We ran DD-r2SCANH on orthorhombic BeSiN2 (space group Pna21, #33) and found that its difference between the lowest direct and fundamental band gaps (E_dir − E_g) in DD-r2SCANH is 0.17 eV.
We ran vdW-DF-cx on wurtzite BP (space group P63mc) (remark: without LO-TO splitting) and found that its highest optical phonon frequency at Γ is 814 cm-1. Measurements on BP (zinc blende, F-43m) find a highest zone-centre phonon of 794 cm⁻¹ (300 K, Raman scattering).
We ran r2SCAN+rVV10 on Na3PS4 (space group I-43m) and found that its mean atomic volume is 21 Å³/atom. Experiment gives Na3PS4 (P-421c) a volume of 21.44 Å³/atom (300 K, diffraction).
We ran r2SCAN+rVV10 on PtCaSi (space group P213, #198) and found that its mean atomic volume is 21 Å³/atom.
We ran r2SCAN meta-GGA on NbO2F (space group P3m1, #156) and found that its mean atomic volume is 16 Å³/atom.
When PtFe4 (space group R-3m, #166) (double counting: fixed, kelvin: 600) is calculated with PBEsol+DMFT at 600 K with a fixed double counting, the proportion of states on the magnetic ions at the poorer edge of the DMFT band gap, defined as 0 if the gap is absent or set by a broad band is 0.0 %.
We ran r2SCAN+U on WCa2Na3O6 (space group C2/m, #12) and found that its enthalpy of formation is -2.5 eV atom⁻¹.
We ran r2SCAN+rVV10 on Tl2SiF6 (space group Fm-3m) and found that its density is 6.32 g/cm^3, its decomposition energy (negative if stable) is 8 meV/atom and its cohesive energy per atom is 4.54 eV atom⁻¹. In experiments on Tl2SiF6 (Fm-3m), the density is 5.72 g/cm³.
When IrCu (space group P-3m1, #164) is calculated with DFT (PBEsol), the calculated energy gap is 0.0 eV.
We ran optB88-vdW on In3Rh (space group Pm-3m, #221) (remark: doubtful) and found that its DOS near E_F (about ±0.2 eV) is 0.670 states/eV per atom.
When GeSb2S4 (space group R-3m, #166) is calculated with optB86b-vdW, the DOS near E_F (about ±0.2 eV) is 0.380 states/eV per atom.
When ordered Ca0.5Sr0.5TiO3 (space group P4/mmm, #123) is calculated with GLLB-SC (remark: doubtful), the harmonic mean of the directional hole effective masses is 1.403 m_0.
We ran r2SCAN meta-GGA on U3ThS4 (space group Pm-3m, #221) and found that its mean atomic volume is 23 Å³/atom.
When Cd2Mg3Ba (space group P6/mmm, #191) is calculated with DFT (PBEsol), the mean atomic volume is 27 Å³/atom.
When CsK3Cl4 (space group Pm-3m) is calculated with DFT (PBEsol), the m_e* is 0.44 m_0.
We ran vdW-DF-C09 on NaN3 (space group R-3m, #166) (initial symmetry R3m) and found that its mean atomic volume is 14 Å³/atom.